Calculated properties

When AuPO4 (C2/c) is calculated with PET-OMAD-S (machine-learned potential) (remark: doubtful: it relaxed to a cell whose proportions differ from the given one's by over 8%), the lowest zone-center optical phonon frequency (negative if imaginary) is 92.91 cm⁻¹, the mean linear expansion coefficient α at 300 K is 0.216 ppm/K, the Grüneisen coefficient at a temperature of 300 K is 0.007, the isobaric heat capacity Cp at T = 300 K is 100.08 J/(mol K) and the third-law entropy at 298.15 K is 110.76 J/(mol K). We ran r2SCAN+U, quasi-harmonic to first order, at constant pressure, with the electrons' part, if any on CaV2(AsO4)2F2 (C2) and found that its Cp(300 K) from r2SCAN+U is 278 J/(mol K). We ran r2SCAN meta-GGA on Pa2AgAl3 (P63/mmc) and found that its energy above the convex hull is 0.0 meV/atom, its atomisation energy per atom is 4.67 eV atom⁻¹, its N(EF) is 0.80 per eV per atom, its bare electronic specific heat coefficient γ is 11.34 mJ/(mol K²), its theoretical density is 9.06 g/cm³ and its formation energy with SOC is -0.275 eV atom⁻¹. When AgCuPtO4 (C2/m) is calculated with r2SCAN meta-GGA, the S_vib(50 K) is 13.3 J/(mol K), the S_vib(100 K) is 42.0 J/(mol K), the S_vib(200 K) is 98.7 J/(mol K), the S_vib(298 K) is 147.7 J/(mol K), the S_vib(600 K) is 253.4 J/(mol K) and the S_vib(1000 K) is 338.8 J/(mol K). We ran PBEsol, harmonic, at constant volume on Hf2CN (R-3m) and found that its PBEsol harmonic phonon heat capacity CV at 298 K is 76.8 J/(mol K). We ran r2SCAN meta-GGA on Sc2Ru5B2As (P4/mbm) and found that its energy above the convex hull is 45 meV/atom, its atomisation energy per atom is 6.13 eV atom⁻¹, its N(EF) is 0.54 per eV per atom, its bare electronic specific heat coefficient γ is 12.8 mJ/(mol K²) and its theoretical density is 8.83 g/cm³. We ran r2SCAN meta-GGA on CaSnWO6 (P-31c) and found that its CV at 50 K is 28.8 J/(mol K), its CV at 100 K is 71.1 J/(mol K), its CV at 200 K is 133.2 J/(mol K), its CV at 298 K is 169.2 J/(mol K), its CV at 600 K is 207.0 J/(mol K) and its CV at 1000 K is 217.8 J/(mol K). We ran r2SCAN+rVV10 on Mg2Cd3TeS4 (I-4m2) and found that its S_vib(50 K) is 54 J/(mol K), its S_vib(100 K) is 130 J/(mol K), its S_vib(200 K) is 254 J/(mol K), its S_vib(298 K) is 341 J/(mol K), its S_vib(600 K) is 508 J/(mol K) and its S_vib(1000 K) is 633 J/(mol K). We ran r2SCAN+rVV10 on La2Br5 (P21/m) and found that its CV at 50 K is 86.8 J/(mol K), its CV at 100 K is 141.4 J/(mol K), its CV at 200 K is 165.2 J/(mol K), its CV at 298 K is 170.1 J/(mol K), its CV at 600 K is 173.6 J/(mol K) and its CV at 1000 K is 174.3 J/(mol K). When Bi2CrS4 (P21/m) is calculated with PET-OMat, harmonic, at constant volume, on a structure that the potential relaxed and DFT didn't, the lattice specific heat Cv at 298 K (harmonic phonons, ML potential) is 162.4 J/(mol K). We ran r2SCAN meta-GGA on Cu2ZnSiSe3S (Cm) and found that its CV at 50 K is 59.2 J/(mol K), its CV at 100 K is 118.4 J/(mol K), its CV at 200 K is 167.2 J/(mol K), its CV at 298 K is 183.2 J/(mol K), its CV at 600 K is 195.2 J/(mol K) and its CV at 1000 K is 197.6 J/(mol K). When CuAu2InTe4 (I-42m) is calculated with r2SCAN+rVV10, the energy above the convex hull is 83 meV/atom, the atomisation energy per atom is 3.18 eV atom⁻¹, the N(EF) is 0.56 per eV per atom, the bare electronic specific heat coefficient γ is 10.56 mJ/(mol K²), the theoretical density is 7.62 g/cm³ and the formation energy with SOC is -0.120 eV atom⁻¹. We ran PBEsol+DMFT on Sc4ZrFe5 (P4/mmm) and found that its electronic specific-heat coefficient γ is 95.03 mJ/(mol K²). We ran r2SCAN meta-GGA on LaPtSi (P-6m2) and found that its energy above the convex hull is 33 meV/atom, its atomisation energy per atom is 5.98 eV atom⁻¹, its N(EF) is 0.65 per eV per atom, its bare electronic specific heat coefficient γ is 4.59 mJ/(mol K²), its theoretical density is 8.93 g/cm³ and its formation energy with SOC is -1.211 eV atom⁻¹. When Bi2O2Se (I4/mmm) (P = 5 GPa) is calculated with r2SCAN meta-GGA, the lowest zone-center optical phonon frequency (negative if imaginary) is 64.57 cm⁻¹, the mean linear expansion coefficient α at 300 K is 12.47 ppm/K, the CTE perpendicular to c at 300 K is 11.64 ppm/K, the linear thermal expansivity along c at 300 K is 14.14 ppm/K, the Grüneisen coefficient at a temperature of 300 K is 1.952 and the isobaric heat capacity Cp at T = 300 K is 113.20 J/(mol K). Experiment gives Bi2O2Se (I4/mmm) at ambient pressure a linear thermal expansion coefficient of 28.2 10⁻⁶/K (along c, 298 to 398 K, X-ray diffraction). When CuGa2 with 3/7 substitution of Cu atoms by Pt and 3/14 substitution of Ga atoms by Pb is calculated with r2SCAN meta-GGA (remark: it fails the test of stability), the ΔV/V on formation from the elements is -4.41 %, the ΔHf is -0.155 eV/atom and the signed distance to the convex hull of competing phases (negative if stable) is 0.16 eV/atom. We ran r2SCAN meta-GGA on CoNiP6 (C2/m) and found that its energy above the convex hull is 16 meV/atom, its atomisation energy per atom is 4.12 eV atom⁻¹, its N(EF) is 0.46 per eV per atom, its bare electronic specific heat coefficient γ is 8.64 mJ/(mol K²) and its theoretical density is 4.34 g/cm³. We ran r2SCAN meta-GGA on HfMnGe (P4/nmm) and found that its energy above the convex hull is 53 meV/atom, its atomisation energy per atom is 5.07 eV atom⁻¹, its N(EF) is 0.57 per eV per atom, its bare electronic specific heat coefficient γ is 4.05 mJ/(mol K²), its theoretical density is 10.12 g/cm³ and its formation energy with SOC is -0.580 eV atom⁻¹. We ran r2SCAN meta-GGA on TiCoC (P-62m) and found that its energy above the convex hull is 220 meV/atom, its atomisation energy per atom is 6.11 eV atom⁻¹, its N(EF) is 0.30 per eV per atom, its bare electronic specific heat coefficient γ is 2.10 mJ/(mol K²) and its theoretical density is 6.87 g/cm³. We ran r2SCAN meta-GGA on ordered Sr0.5Ca0.5In2O4 (R3m) and found that its S_vib(50 K) is 12.6 J/(mol K), its S_vib(100 K) is 42.0 J/(mol K), its S_vib(200 K) is 104.3 J/(mol K), its S_vib(298 K) is 156.8 J/(mol K), its S_vib(600 K) is 266.0 J/(mol K) and its S_vib(1000 K) is 352.1 J/(mol K). When CdSnS (P21/m) is calculated with r2SCAN+rVV10, harmonic, the upper-to-lower edge frequency ratio of the lowest phonon band gap (r2SCAN, 1 if no gap) is 1.1, the r2SCAN zero-point vibrational energy is 21.0 meV/atom and the lattice vibrational entropy (r2SCAN, T = 298 K) is 138.6 J/(mol K). When La4AgSiN (Cmcm) is calculated with r2SCAN meta-GGA, the energy above the convex hull is 54 meV/atom, the atomisation energy per atom is 4.74 eV atom⁻¹, the N(EF) is 0.15 per eV per atom, the bare electronic specific heat coefficient γ is 2.45 mJ/(mol K²) and the theoretical density is 6.02 g/cm³. When La2ZnVO6 (P21/c) is calculated with r2SCAN+U, the S_vib(50 K) is 16 J/(mol K), the S_vib(100 K) is 60 J/(mol K), the S_vib(200 K) is 151 J/(mol K), the S_vib(298 K) is 225 J/(mol K), the S_vib(600 K) is 381 J/(mol K) and the S_vib(1000 K) is 504 J/(mol K). When Gd3CdAlS7 (P63) is calculated with r2SCAN meta-GGA, the S_vib(50 K) is 44 J/(mol K), the S_vib(100 K) is 130 J/(mol K), the S_vib(200 K) is 276 J/(mol K), the S_vib(298 K) is 380 J/(mol K), the S_vib(600 K) is 580 J/(mol K) and the S_vib(1000 K) is 731 J/(mol K). We ran r2SCAN meta-GGA on KZn4AsP2 (R-3m) and found that its CV at 50 K is 72.0 J/(mol K), its CV at 100 K is 130.4 J/(mol K), its CV at 200 K is 173.6 J/(mol K), its CV at 298 K is 187.2 J/(mol K), its CV at 600 K is 196.0 J/(mol K) and its CV at 1000 K is 198.4 J/(mol K). We ran PBEsol+DMFT on Hf2Ti2Mn3Ir (Pmmm) (-0.8% isotropic strain within the (100) plane) and found that its electronic specific-heat coefficient γ is 23.744 mJ/(mol K²). When Sc6P2Te3S (C2/m) is calculated with r2SCAN meta-GGA, the energy above the convex hull is 37 meV/atom, the atomisation energy per atom is 5.02 eV atom⁻¹, the N(EF) is 0.48 per eV per atom, the bare electronic specific heat coefficient γ is 13.4 mJ/(mol K²), the theoretical density is 4.76 g/cm³ and the formation energy with SOC is -1.622 eV atom⁻¹. We ran r2SCAN+rVV10 on LaY6Se8 (Fm-3m) and found that its energy above the convex hull is 38 meV/atom, its atomisation energy per atom is 5.59 eV atom⁻¹, its N(EF) is 0.34 per eV per atom, its bare electronic specific heat coefficient γ is 11.9 mJ/(mol K²) and its theoretical density is 5.71 g/cm³. We ran r2SCAN meta-GGA on Cu3Au-type VIr3 and found that its mean linear expansion coefficient α at 300 K is 6.832 ppm/K, its Grüneisen coefficient at a temperature of 300 K is 2.503, its isobaric heat capacity Cp at T = 300 K is 97.44 J/(mol K) and its third-law entropy at 298.15 K is 131.88 J/(mol K). We ran PBEsol+DMFT on an atomically thin sheet of WVS4 (Pmma) (1-layer slab) and found that its electronic specific-heat coefficient γ is 7.788 mJ/(mol K²). We ran PBEsol+DMFT on VPSe (Immm) and found that its electronic specific-heat coefficient γ is 9.951 mJ/(mol K²). When Ta3Mn (P4/mmm) is calculated with PBEsol+DMFT, the electronic specific-heat coefficient γ is 12.256 mJ/(mol K²).